{"compound": "MoSiC2", "space_group": "R3m", "method": "PBEsol", "remark": "without LO-TO splitting", "highest zone-center phonon [cm-1]": 778}
{"compound": "Ta4CuAg2", "space_group": "Cmmm", "method": "EAM (force field)", "remark": "without LO-TO splitting", "highest zone-center phonon [cm-1]": 294}
{"compound": "hexagonal lithium phosphide", "space_group": "P6₃/mmc, #194", "method": "r2SCAN", "remark": "without LO-TO splitting", "highest zone-center phonon [cm-1]": 493}
{"compound": "YHfNb₂Ge₂", "space_group": "P4mm, #99", "method": "PET-MAD-S 1.6 (machine-learned potential)", "remark": "without LO-TO splitting", "highest zone-center phonon [cm-1]": 246}
{"compound": "BiAsTeSe₂", "space_group": "R3m, #160", "method": "r²SCAN+rVV10", "remark": "without LO-TO splitting", "highest zone-center phonon [cm-1]": 210}
{"compound": "Cs₂KNaOI₂", "space_group": "Immm, #71", "system": "-1.2% (001) biaxial strain", "method": "r2SCAN", "remark": "without LO-TO splitting", "highest zone-center phonon [cm-1]": 268}
{"compound": "KIrS₂", "space_group": "P3̄m1, #164", "method": "MACE-MPA-0+D3(BJ) (machine-learned potential)", "remark": "without LO-TO splitting", "highest zone-center phonon [cm-1]": 335}
{"compound": "anatase TiO2", "space_group": "I41/amd", "method": "r²SCANh", "remark": "without LO-TO splitting", "highest zone-center phonon [cm-1]": 642, "expt.": "highest zone-centre phonon 639 cm⁻¹ (anatase, powder, Raman)"}